{"compound": "Tl3SbSe3", "space_group": "P213", "method": "r2SCAN+rVV10", "electrons per atom (filled shells, Se 4p)": 4.5, "band centre from the valence band top (filled shells, Se 4p) [eV]": -2.16}
{"compound": "Lu3ScS8", "space_group": "P1, No. 1", "method": "DFT (PBEsol)", "transverse speed of sound in a polycrystal [km/s]": 2.529, "elastic Debye temperature [K]": 308.1}
{"compound": "Ca2Ni2GeSi", "space_group": "P4mm", "method": "DFT (r2SCAN)", "plasma frequency [eV]": 4.20, "rms Fermi velocity [×10⁵ m/s]": 4.31, "resistivity times mean free path [×10⁻¹⁶ Ω m²]": 12.5, "lowest plasma frequency [eV]": 2.79, "highest plasma frequency [eV]": 4.75, "resistivity times mean free path along best axis [×10⁻¹⁶ Ω m²]": 9.71}
{"compound": "chalcopyrite MgSnP2", "system": "tin vacancy defect", "method": "r2SCAN with HSE06 band edges", "remark": "further charges may be stable", "zero phonon line (electron capture at charge +1) [eV]": 1.51, "relaxation energy (electron capture at charge +1) [eV]": 0.55, "mean phonon energy (electron capture at charge +1) [meV]": 21, "lower bound on the Huang Rhys factor (electron capture at charge +1)": 26.2, "classical barrier to nonradiative capture (electron capture at charge +1) [eV]": 0.42, "emission peak if radiative (electron capture at charge +1) [eV]": 0.96}
{"compound": "BiSbOSe2", "space_group": "P4/nmm, No. 129", "method": "r2SCAN+rVV10", "electrons per atom (filled shells, Sb 5p)": 2.2, "band centre from the valence band top (filled shells, Sb 5p) [eV]": -4.09, "electrons per atom (filled shells, O 2p)": 4.9, "band centre from the valence band top (filled shells, O 2p) [eV]": -4.34, "electrons per atom (filled shells, Se 4p)": 4.5, "band centre from the valence band top (filled shells, Se 4p) [eV]": -3.01}
{"compound": "Ga", "space_group": "Cmcm", "system": "at 12 GPa", "measured": "Ga (Cmce) at ambient pressure: band gap = 0 eV (a metal, no gap)", "method": "DFT (LDA)", "calculated band gap [eV]": 0.00}
{"compound": "ScZn2", "space_group": "P6_3/mmc, No. 194", "method": "DFT (r2SCAN)", "resistivity times mean free path along worst axis [×10⁻¹⁶ Ω m²]": 17.9}
{"compound": "Ba5SrS6", "space_group": "C2/m", "system": "electrons", "method": "HSE06 + spin-orbit coupling", "highest power factor over relaxation time (300 K) [×10¹⁰ W/(m K² s)]": 11, "highest power factor over relaxation time (600 K) [×10¹⁰ W/(m K² s)]": 28, "highest power factor over relaxation time (900 K) [×10¹⁰ W/(m K² s)]": 48}
{"compound": "Pr2ReC2", "space_group": "Pnma, No. 62", "method": "DFT (r2SCAN)", "formation energy [eV per atom]": -0.36}
{"compound": "Na3Tl3HgCl8", "space_group": "R-3m", "method": "r2SCAN + spin-orbit coupling", "valence spin splitting [meV]": 0.00, "valence spin splitting coefficient α [eV Å]": 0.00, "conduction spin splitting [meV]": 0.00, "conduction spin splitting coefficient α [eV Å]": 0.00}
{"compound": "NaGaCr2O8", "space_group": "C2/m, No. 12", "system": "+1.2% biaxial strain in the (100) plane", "method": "DFT (r2SCAN)", "volume [Å³ per atom]": 13.3}
{"compound": "LiCrS2", "space_group": "P-3m1, No. 164", "measured": "ordered moment = 2.26 μB (for Cr, powder neutron diffraction)", "method": "DFT (LDA)", "remark": "not the ground state", "largest spin moment on one atom [μB]": 2.710}
{"compound": "IrBr2Cl6", "space_group": "C2/c, No. 15", "method": "r2SCAN+rVV10 shifted to the HSE06 gap", "calculated onset above band gap [eV]": 0.02, "direct absorption at 589 nm [per μm]": 4.3, "efficiency of an ideal solar cell 0.5 μm thick by direct absorption [%]": 29.8}
{"compound": "In2Ga2Al3Sb7", "space_group": "R3m", "method": "PBE0-1/3+SOC", "calculated band gap [eV]": 1.45}
{"compound": "In3Ga5O12", "space_group": "Ia-3d", "system": "interstitial C", "method": "a hydrogen-like model (on r2SCAN's band mass)", "remark": "a hydrogen-like estimate", "defect's donor level, below the conduction-band bottom [eV]": 0.01}
{"compound": "NbNiRuPt", "space_group": "Pmmm, No. 47", "method": "DFT (r2SCAN)", "states at Fermi level with spin-orbit coupling [per eV per atom]": 0.38, "cohesive energy with spin-orbit coupling [eV/atom]": 5.98}